First-principles data

Experiment gives LuFe2 (Fd-3m) an ordered moment of 1.69 μB (polycrystal, for Fe, 4.2 K, 57Fe spin-echo NMR). Calculations on C15 LuFe2 in Fd-3m with rev-vdW-DF2 yield a spin magnetic moment of Lu of 0.23 μB and a spin magnetic moment of Fe of 1.70 μB.